Calculations on Sm4N2S3 in C2/m with r2SCAN yield a V/N of 22.9 Å³ per atom. In the lab, Sm4N2S3 (C2/m) shows a volume of 22.37 Å³/atom (diffraction). With r2SCAN, we obtain for Al2Lu2SrO7 in Ima2 a V/N of 14.1 Å³ per atom. Calculations on Li3Au in Fm-3m with PBEsol yield a V/N of 15.0 Å³ per atom. As measured, it has a volume of 15.64 Å³/atom (diffraction). With Vashishta (force field), we obtain for ZB InP (under 4 GPa) a V/N of 24.1 Å³ per atom. Experimentally, InP (F-43m) at ambient pressure has a volume of 25.03 Å³/atom (diffraction). With r2SCAN, we obtain for Ag3TeO3 in R-3 a V/N of 24.8 Å³ per atom. With r2SCAN, we obtain for Cu2GdO4 in C2/c a V/N of 11.1 Å³ per atom. Calculations on AuRh3Mn4 in I4/mmm with r2SCAN yield a V/N of 14.3 Å³ per atom. Calculations on ordered Mg0.5Zn0.5Se in P3m1 with PBEsol+D3 yield a V/N of 24.1 Å³ per atom.